chromium aluminum carbide [C2/m] by MS-PBEl (remark: doubtful) → average volume per atom 11.3 Å³ per atom
GeLi2SSe3Sn [Cm], +0.8% equibiaxial strain in (100) by SevenNet-0 (machine-learned potential) → average volume per atom 24.7 Å³ per atom
Mg2Ga3 [P4/mbm] by r2SCAN → average volume per atom 18.9 Å³ per atom
RbTlCaCl6 [P312] by r2SCAN+rVV10 → average volume per atom 32.1 Å³ per atom
Hf2IrSi2 [P4/mbm] by r2SCAN → average volume per atom 16.1 Å³ per atom
rock-salt TaC [Fm-3m], -0.8% biaxial strain in the (110) plane by PBEsol → average volume per atom 10.8 Å³ per atom; vs observed: unstrained TaC (Fm-3m): volume = 11.04 Å³/atom (diffraction)
PtTe2 [P-3m1], -2% biaxial strain in the (0001) plane by PBEsol (remark: doubtful: it relaxed to a cell whose proportions differ from the given one's by over 8%) → average volume per atom 23.7 Å³ per atom; vs observed: unstrained PtTe2 (P-3m1): volume = 24.43 Å³/atom (diffraction)
β-Ir2PrSi2 by r2SCAN → average volume per atom 17.3 Å³ per atom
Au2Hf [I4/mmm] by r2SCAN+D3 → average volume per atom 18.1 Å³ per atom
AgCaCu2In3Y2 [Amm2] by r2SCAN → average volume per atom 22.0 Å³ per atom
Br4GaInNa2 [P2/m] by r2SCAN+rVV10 → average volume per atom 29.2 Å³ per atom
Sc2SnO5 [Cmcm] by r2SCAN → average volume per atom 13.4 Å³ per atom
C16H10ZnN4O2 [P-1], under 3 GPa pressure by r2SCAN+D3(BJ) → average volume per atom 8.6 Å³ per atom
CoGaZn [P4/nmm] by r2SCAN → average volume per atom 12.7 Å³ per atom
Se8TaW3 [P-6m2], uniaxially strained by -1% along [11-20] by GFN1-xTB (tight binding) → average volume per atom 18.6 Å³ per atom
Ag8Cr [I4/mmm] by r2SCAN → average volume per atom 17.2 Å³ per atom
Fe6GaNi5 [Immm] by r2SCAN → average volume per atom 11.4 Å³ per atom
K2PbS3SeTh [Pm] by HSE06 → average volume per atom 29.5 Å³ per atom
AsTiZr [I4/mmm] by MACE-MPA-0 (machine-learned potential) → average volume per atom 17.6 Å³ per atom
Co2NiSn2 [Pmma] by MACE-MPA-0 (machine-learned potential) → average volume per atom 15.0 Å³ per atom
InS [I4/mmm] by r2SCAN → average volume per atom 22.3 Å³ per atom; vs observed: InS (Pnnm): volume = 23.29 Å³/atom (diffraction)
Y10Si17 [Imm2] by r2SCAN → average volume per atom 19.9 Å³ per atom
CsSe4Y [P4/nbm] by r2SCAN → average volume per atom 29.8 Å³ per atom
SrPt4In [F-43m] by r2SCAN → average volume per atom 18.9 Å³ per atom